Calculations on GaScIn2N4 (#119) with DFT-r2SCAN yield an atomic volume of 11.7 Å3/atom.
Calculations on Lu2BiZrO4 (#123) with DFT-r2SCAN yield an atomic volume of 15.7 Å3/atom.
With DFT-r2SCAN, we obtain for ZrTc2 (I4/mmm) an atomic volume of 16.6 Å3/atom. In the lab, ZrTc2 (P63/mmc) shows a volume of 17.01 Å³/atom (diffraction).
With DFT-r2SCAN, we obtain for K2Ba2OTe2 (#139) an atomic volume of 34.1 Å3/atom.